## orthorhombic YZn3(001) [Pnma], terminated by Y over Zn
DFT (r2SCAN) results
outward relaxation of surface Y atoms relative to the slab center: -0.06 Å

## Tl2TcF7 [C2/c]
DFT (r2SCAN) results
E_form: -2.2 eV atom⁻¹

## Fm-3m Li2Te(110) on P63/mmc InGaO3(10-12)
r²SCAN+rVV10 results
work of separation (WoS): 1.05 J m⁻²
shortest interatomic distance across the interface: 1.78 Å
interfacial dipole: -0.989 eV

## MgCd2Br6 [C2/m]
r²SCAN+rVV10 shifted to the HSE06 gap results
index of refraction at 589 nm along a principal axis tilted 38° from a: 1.96
refractive index at 589 nm for light polarized along b: 2.00
n(589 nm) at 50° from c: 2.00

## VOF2 [P1]
r²SCAN+U and HSE06 results
maximum longitudinal piezoelectric stress coefficient: 0.84 C m⁻²
longitudinal piezoelectric d constant maximised over direction: 6.9 pC/N
maximum shear piezoelectric charge constant: 9.9 pC/N
unsigned hydrostatic piezo coefficient dh: 8.3 pC/N
longitudinal piezoelectric g constant maximised over direction: 83.3 mV m/N
maximum piezoelectric coupling k² for the thickness mode: 5.4 %

## Rb2SiAs2 [Ibam]
hybrid DFT (HSE06) results
high-frequency dielectric constant: 5.37
refr. index: 2.32
birefringence: 0.513
reflectivity below the band gap: 0.158
electronic polarizability αe: 22.4 Å³ per formula unit

## rhombohedral Ca4ZnGa2 [R-3m]
DFT (r2SCAN) results
net spin moment: 0.1 μ_B/atom

## monoclinic Ca2Sb2S5 [P2_1/c], Ca antisite on the Sb site (Ca_Sb), 4e (0.38, 0.66, 0.95)
hybrid DFT (HSE06) results
charge-state transition level (1+/1-) referenced to the VBM: 0.51 eV
charge-state transition level (1+/1-) under the CBM: 1.63 eV

## alpha-Dy2S3
B3LYP results
average volume per atom: 22 Å3/atom
measured: volume = 21.38 Å³/atom (diffraction)

## NaCuMnCl5 [C2/c]
r²SCAN+U+rVV10 results
computed band gap: 0.7 eV

## rhombohedral Ta2NbCo9 [R-3m]
r²SCAN+DMFT at 600 K with a fixed double counting, paramagnetic results
charge gap of the paramagnetic DMFT solution: 0.0 eV
DFT+DMFT mass enhancement factor: 1.43
highest DMFT-calculated instantaneous local moment along the quantization axis: 1.72 μ_B
largest long-lived local moment of the paramagnet along a single axis from dynamical mean-field theory: 0.21 μ_B

## tetragonal K2CuCl4·2H2O [P4_2/mnm]
DFT (r2SCAN) results
electron effective mass mn* (density of states): 18 mₑ
effective density of states in the conduction band at 300 K: 1.9e+21 per cm³
splitting between the lowest CB and the next like-spin CB: 0.00 eV
ΔE from CBM to opposite-spin CBM: 3.56 eV
hole eff. mass: 3.7 mₑ
valence-band density-of-states effective mass: 2.6 mₑ